Computed values

We ran HSE06+BSE on NH4At [Imm2] (remark: doubtful: the result may have an error that comes from the set-up or the analysis) and found that its index of refraction n at a wavelength of 589 nm accounting for electron-hole attraction is 1.712.

When Rb3RhH6 [Fm-3m, no. 225] (under an applied pressure of 3 GPa) is calculated with HSE06+BSE, the index of refraction n at a wavelength of 589 nm accounting for electron-hole attraction is 2.023.

When vacancy-ordered double perovskite Rb2PtCl6 is calculated with G0W0+BSE, the index of refraction n at a wavelength of 589 nm accounting for electron-hole attraction is 1.841. Experiment gives Rb2PtCl6 (Fm-3m) a refractive index of 1.817 (powder, at 589 nm, grain immersion in white light).